DFT results

1. layered RhLiO2, under biaxial strain of -3% in the (0001) plane: DFT (PBEsol) c33 184.9 GPa, c44 41.42 GPa, E_strained − E_unstrained 16.66 meV per atom, avg. in-plane stress (+ = tension) -9.482 GPa, Poisson's ratio (Voigt–Reuss–Hill average) 0.339, longitudinal sound speed in the polycrystalline material 5.821 km s⁻¹
2. CdZn2S2Te (P3m1): DFT (PBEsol) c33 108.6 GPa, c44 20.23 GPa, Poisson's ratio (Voigt–Reuss–Hill average) 0.329, longitudinal sound speed in the polycrystalline material 4.277 km s⁻¹, polycrystalline transverse sound velocity 2.161 km s⁻¹, θD from the mean sound velocity 250.3 K
3. Nb2HfCN2 (P-3m1): DFT (PBEsol) c33 474.4 GPa, c44 217.0 GPa, free-carrier plasma energy averaged over all directions 7.204 eV, unscreened plasma energy in the basal plane 7.384 eV, bare c-axis plasma frequency ωp,c 6.830 eV, orientationally averaged ρλ figure of merit 7.551 10⁻¹⁶ Ω m²
4. ZrTiHf2N4 (I-4m2): DFT (PBEsol) c33 600.5 GPa, c44 132.4 GPa, Poisson's ratio (Voigt–Reuss–Hill average) 0.246, longitudinal sound speed in the polycrystalline material 6.988 km s⁻¹, polycrystalline transverse sound velocity 4.057 km s⁻¹, θD from the mean sound velocity 601.5 K
5. HfSi4C5 (I-4): GFN1-xTB (tight binding) c33 261.0 GPa, c44 115.8 GPa
6. ordered Cd0.5Zn0.5S (P-4m2): DFT (PBEsol) c33 92.85 GPa, c44 33.18 GPa, Poisson's ratio (Voigt–Reuss–Hill average) 0.343, longitudinal sound speed in the polycrystalline material 4.710 km s⁻¹, polycrystalline transverse sound velocity 2.300 km s⁻¹, θD from the mean sound velocity 274.9 K
7. ordered Hf0.25Zr0.75N (P-6m2): DFT (PBEsol) c33 552.0 GPa, c44 132.4 GPa, Poisson's ratio (Voigt–Reuss–Hill average) 0.244, longitudinal sound speed in the polycrystalline material 7.360 km s⁻¹, polycrystalline transverse sound velocity 4.280 km s⁻¹, θD from the mean sound velocity 622.8 K
8. TiTa2Ru3 (P4/mmm): DFT (PBEsol) c33 349.6 GPa, c44 90.79 GPa, Poisson's ratio (Voigt–Reuss–Hill average) 0.344, longitudinal sound speed in the polycrystalline material 5.384 km s⁻¹, polycrystalline transverse sound velocity 2.627 km s⁻¹, θD from the mean sound velocity 356.3 K
9. BeMg3 (P63/mmc): DFT (PBEsol) c33 98.82 GPa, c44 23.39 GPa, highest Γ-point phonon frequency of the simulation cell 321.9 cm⁻¹, Poisson's ratio (Voigt–Reuss–Hill average) 0.276, longitudinal sound speed in the polycrystalline material 6.663 km s⁻¹, polycrystalline transverse sound velocity 3.705 km s⁻¹
10. Pd2CaGe2 (I4/mmm): DFT (PBEsol) c33 152.7 GPa, c44 34.45 GPa, Poisson's ratio (Voigt–Reuss–Hill average) 0.363, longitudinal sound speed in the polycrystalline material 4.390 km s⁻¹, polycrystalline transverse sound velocity 2.033 km s⁻¹, θD from the mean sound velocity 258.3 K; vs observed: Debye temperature = 259 K (ThCr2Si2-type tetragonal, single crystal, calorimetric, low-temperature heat capacity)
11. ordered In0.5Ga0.5N (R3m): DFT (PBEsol) c33 318.7 GPa, c44 59.43 GPa, Poisson's ratio (Voigt–Reuss–Hill average) 0.302, calculated Vickers hardness (empirical relation) 10.62 GPa, longitudinal sound speed in the polycrystalline material 6.132 km s⁻¹, polycrystalline transverse sound velocity 3.268 km s⁻¹
12. LaAg3B2 (P6/mmm): DFT (r2SCAN) c33 148.8 GPa, c44 67.34 GPa, Poisson's ratio (Voigt–Reuss–Hill average) 0.311, longitudinal sound speed in the polycrystalline material 4.680 km s⁻¹, polycrystalline transverse sound velocity 2.449 km s⁻¹, θD from the mean sound velocity 323.4 K